* Co3 Pt5 (P4/mmm), neutral missing Co atom, Wyck. 2h, x/a = 0.5, y/b = 0.5, z/c = 0.38, Co-rich chemical potentials: r2SCAN meta-GGA formation energy before relaxation 1.55 eV, change in net magnetic moment -2.2 μB
* Cd1 K1 Se3 Y1 (Cmcm): r2SCAN+rVV10 hull distance 51 meV atom⁻¹, energy of cohesion 4.01 eV atom⁻¹, density 4.68 g/cm^3
* S5 Sr1 U2 (P21/c): r2SCAN meta-GGA magnetic moment 0.5 μ_B/atom
* GaS (R-3m): r2SCAN+D4 exfoliation energy (E_exf) 15.5 meV/Å²
* Co1 Nb2 Pd1 (P4/mmm): r2SCAN meta-GGA ε1 at 633 nm -8.4, imaginary part of the dielectric function at 633 nm 27
* rock-salt ScP (Fm-3m): SOGGA E_form -1.5 eV atom⁻¹ [observed: formation enthalpy -343 kJ/mol (298 K, Knudsen effusion at 1767-2209 K)]
* As3 Ca1 Fe4 (Pnma): r2SCAN meta-GGA reflectance at 450 nm 38 %, reflectance at 550 nm 45 %, reflectance at 633 nm 48 %, reflectance at 650 nm 49 %
* Pd6 Sn1 Te2 (I4mm): r2SCAN meta-GGA reflectance at 450 nm 58 %, reflectance at 550 nm 61 %, reflectance at 633 nm 65 %, reflectance at 650 nm 65 %
* Sc2Ge2O7 (Fd-3m), (110) surface: r2SCAN+rVV10 semilocal electron affinity χ = E_vac − EC 2.94 eV, surface ionisation potential from a semi-local functional 7.21 eV
* C1 N1 Sb1 Ti3 (P-3m1): r2SCAN meta-GGA E_form -1.1 eV atom⁻¹
* Pd2Ga on InGaP2(001): r2SCAN meta-GGA interfacial energy σ 0.74 J m⁻²
* CrB-type tungsten monoboride: r2SCAN meta-GGA rms atomic displacement of tungsten per Cartesian direction at 0 K 0.025 Å, rms atomic displacement of boron per Cartesian direction at 0 K 0.054 Å
* Mg2Cd2HgSeTe4 (Cm): DFT (PBEsol) softest optical mode frequency at q = 0 (negative if unstable) 22.54 cm^-1
* B3 Ga1 Mo2 W1 (Cmcm): r2SCAN meta-GGA magnetic moment 0.0 μ_B/atom
* Cs1 F6 Na1 Si1 (P312): HSE06 hybrid DFT calculated band-gap energy 8.7 eV
* Lu3 Se4 (C2/m), start: r²SCAN: G₀W₀@r2SCAN G0W0 quasiparticle lifetime of electrons 2 eV above the Fermi level 3.8 fs, electron inelastic mean free path λ at 2 eV in the G0W0 approximation 1.8 nm, electron inelastic mean free path λ at 5 eV in the G0W0 approximation 0.6 nm
* O8 P2 Sn1 W1 (C2/m): r2SCAN+U shifted to the HSE06 gap long-wavelength refractive index 1.97, clamped-ion dielectric permittivity ε(∞) 3.88, n(589 nm) 2.04, long-wavelength birefringence 0.090, birefringence (λ = 589 nm) 0.113, direct absorption onset at α = 1 μm⁻¹ 3.25 eV
* Si4 Y3 Zn4 (Immm): r2SCAN meta-GGA compression modulus 95 GPa
* Ag2 Au4 Zn3 (C2/m): r2SCAN meta-GGA elastic constant C11 165 GPa, elastic constant C12 104 GPa, elastic constant C13 104 GPa, elastic constant C22 154 GPa, elastic constant C23 123 GPa, elastic constant C33 156 GPa
* As1 Pd6 Sr2 (C2/m): r2SCAN meta-GGA imaginary part of the interband dielectric function at 0.5 eV 67, imaginary part of the interband dielectric function at 0.75 eV 33, imaginary part of the interband dielectric function at 1 eV 27, imaginary part of the interband dielectric function at 1.25 eV 22, imaginary part of the interband dielectric function at 1.5 eV 19, imaginary part of the interband dielectric function at 2 eV 13
* B2 Ni5 Sc1 (Immm): r2SCAN meta-GGA reflectance at 450 nm 57 %, reflectance at 550 nm 61 %, reflectance at 633 nm 65 %, reflectance at 650 nm 65 %
* Lu2S2BrI (Pmm2): rVV10 softest optical mode frequency at q = 0 (negative if unstable) 43.87 cm^-1
* As3 In1 O9 (Cc): r2SCAN meta-GGA (remark: signs depend on the cell's orientation) second-order nonlinear coefficient d32 2.04 pm/V, second-order nonlinear coefficient d33 -1.68 pm/V, second-order nonlinear coefficient d11 0.97 pm/V, second-order nonlinear coefficient d31 -0.76 pm/V, second-order nonlinear coefficient d13 -0.45 pm/V, second-order nonlinear coefficient d12 -0.19 pm/V
* Cu5 Ga2 Pt1 (Pbam): r2SCAN meta-GGA imaginary part of the interband dielectric function at 3 eV 9.3, imaginary part of the interband dielectric function at 5 eV 7.4